crystal; space group; system; theory; remark; result; expt.
KNaTe; P4/nmm; -; LDA; -; E_form -1.02 eV per atom; -
orthorhombic AgF2; -; two-dimensional structure, 2 ML; r²SCAN+D3(BJ); -; energy of cleavage 0.70 J/m²; -
delafossite CuAlO2; R-3m; (01-12) surface; r²SCAN+rVV10; -; valence band maximum below the vacuum level 4.79 eV; -
NaF3; Pnnm; -; r2SCAN; -; cell volume per atom 12.7 Å3/atom; -
NOCl; Pnma; -; r²SCAN+rVV10; -; "density 1.86 g/cm³; energy relative to competing phases 115 meV per atom; cohesive energy 3.06 eV per atom"; -
NaN3; R-3m; 2.5 GPa; PBEsol; -; frequency of the lowest Γ-point optical mode (negative values denote imaginary frequencies) 136.9 cm⁻¹; -
TlAsO4; I-4; -; r2SCAN; -; CBM effective mass 0.53 m0; -
LuNi2B2C; I4/mmm; -; PET-OMAD-S (machine-learned potential); without LO-TO splitting; highest Γ-point phonon frequency 1305 cm⁻¹; -
Tb3Pd4In; P4/mmm; -; r2SCAN; 4f moments left out; net magnetization 0.00 μB per atom; -
TeO2; P-421m; -; r²SCAN+rVV10; -; calculated minimum direct band gap 4.15 eV; TeO2 (alpha-TeO2 (paratellurite), P41212): smallest direct gap 3.79 eV (powder, diffuse reflectance spectroscopy)
P4O8; C2/c; -; r²SCAN+rVV10; -; net magnetization 0.00 μB per atom; -
KBa3Bi4O12; Pmm2; -; r2SCAN; -; "density 7.63 g/cm³; energy relative to competing phases 0 meV per atom; cohesive energy 4.34 eV per atom; total density of states (TDOS) at E_F 0.12 per eV per atom"; -
In3AlGa2S3Se3; Cm; two-dimensional structure, 2 ML; PBE+D3(BJ); -; energy of cleavage 0.32 J/m²; -
K4LiMnFe4O10; I-42d; -; r²SCAN+U; -; "FM stabilisation energy with both spin configurations on a common structure -243.6 meV per magnetic atom; Δ(E_AFM − E_FM) per +1% volumetric strain 2.19 meV per magnetic atom; relative volume difference between parallel and antiparallel spin alignments (parallel minus antiparallel) 1.04 %; ratio of magnetic moment magnitudes, parallel to antiparallel spin order 1.03"; -
Sb2SSeI2; -; two-dimensional structure, biaxial strain ε_∥ = -3%; PBE+D3; -; valence band maximum below the vacuum level 6.01 eV; -
Ag-doped SnSe (10^16.3 cm⁻³) grown at 300 °C with an anion share of 1; -; -; VASP (PBEsol with hybrid band edges); -; "log10 of the hole concentration in cm⁻³ 18.00; acceptor transition level relative to the VBM 0.00916 eV; log10(compensating charge concentration [cm^-3]) 12.02; supersaturation (μ − μ_sat) -0.250 eV"; -